Computed values

Calculations on AgFe4Nb (F-43m) with r²SCAN yield a formation enthalpy of 0.1 eV/atom. With HISS, we obtain for PdSc2Mg2 (I4/mmm) a lowest optical phonon frequency at Γ (imaginary shown as negative) of 85.42 cm⁻¹. With r²SCAN, we obtain for Ag2Mg2Y (P-3m1) an optical absorption per unit volume of a small spherical particle in water between 400 and 700 nm of 23 μm²/μm³ and an optical absorption per unit volume of a small spherical particle in water between 700 and 1350 nm of 6.4 μm²/μm³. Calculations on C15H13Br2CoN5S (P-1) with r2SCAN+rVV10 yield an electric field gradient Vzz at Co of 4.22 ×10²¹ V/m², a (Vxx − Vyy)/Vzz at the Co site of 0.69, an absolute value of the nuclear quadrupole coupling constant of cobalt of 42.8 MHz, a highest-frequency Co NQR line of 8.71 MHz, an electric field gradient Vzz at S of 22.1 ×10²¹ V/m² and a (Vxx − Vyy)/Vzz at the S site of 0.25. With r2SCAN with spin–orbit coupling, we obtain for positive charge carriers (holes) in VInO4 (I4_1/amd) a peak τ-scaled power factor σS²/τ at room temperature of 8.8 ×10¹⁰ W/(m K² s), a peak τ-scaled power factor σS²/τ at 600 K of 22 ×10¹⁰ W/(m K² s) and a peak τ-scaled power factor σS²/τ at 900 K of 33 ×10¹⁰ W/(m K² s). Calculations on Ga2ZrSc2 (P4/mbm) with r²SCAN yield a modulus of rigidity (G) of 53.9 GPa, a Young's modulus (Y) of 135 GPa, a ν of 0.25, a ρ_calc of 5.27 g cm⁻³, a B of 87.2 GPa and a universal anisotropic index of 0.79. Calculations on Ti6NiZn5 (Immm) with r²SCAN yield a formation enthalpy of -0.2 eV/atom. With r2SCAN+rVV10 with HSE06 band edges, we obtain for W(110)/CaWO4(001) an n-type SBH of 1.35 eV. Calculations on GaSiCN (P3m1) with sX-LDA yield a calculated lowest direct band-gap energy E_dir of 3.701 eV. With r²SCAN, we obtain for TiHfCSb (P-3m1) a ρλ figure of merit along the worst transport axis of 21.9 ×10⁻¹⁶ Ω m². With r²SCAN, we obtain for FeCrB2 (Pmc2_1) a L* value of 78, a color coordinate a* of 1, a CIE 1976 b* coordinate of 2 and a chroma in the CIE L*a*b* colour space of 2. Calculations on Ba3NiC6 (P63/m) with r2SCAN+rVV10 yield a bulk modulus B of 49 GPa. Calculations on n-type carriers in cubic BiAuCa with r2SCAN with spin–orbit coupling (remark: The undoped crystal's own electrons and holes change the coefficient by 10 μV/K or more up to 10²⁰ per cm³ at 300 K, up to 10²⁰ at 600 K and up to 10²¹ at 900 K, and the second set's often at heavier doping and lower temperature too. Those values hang on the overlap, and on giving electrons and holes the same relaxation time. r2SCAN can close a real gap. HSE06 gives these bands no gap) yield a thermoelectric power (TEP) at room temperature with doping of 1e+18 per cubic centimetre of -33 μV/K, a thermoelectric power (TEP) at room temperature with doping of 1e+19 per cubic centimetre of -33 μV/K, a thermoelectric power (TEP) at room temperature with doping of 1e+20 per cubic centimetre of -30 μV/K and a thermoelectric power (TEP) at room temperature with doping of 1e+21 per cubic centimetre of -17 μV/K. Calculations on amorphous Zn54Ga29Al17 oxide with r²SCAN (remark: a learned potential made the glass) yield an εs of 11.402. With r2SCAN with HSE06 band edges, we obtain for the Cl_O defect in 2H-NiBaO3 (P6_3/mmc) (at the chemical potential limit most favorable to the defect) (remark: further charges may be stable) a charge-state 0 formation energy (EF at the VB maximum) of 2.27 eV. With r²SCAN, we obtain for ZrTiO4 (I41/a) (remark: without LO-TO splitting) a highest Γ-point phonon frequency of 778 cm⁻¹. In experiments on ZrTiO4 (alloy, Pbcn), the highest zone-centre phonon is 799 cm⁻¹ (Raman spectroscopy).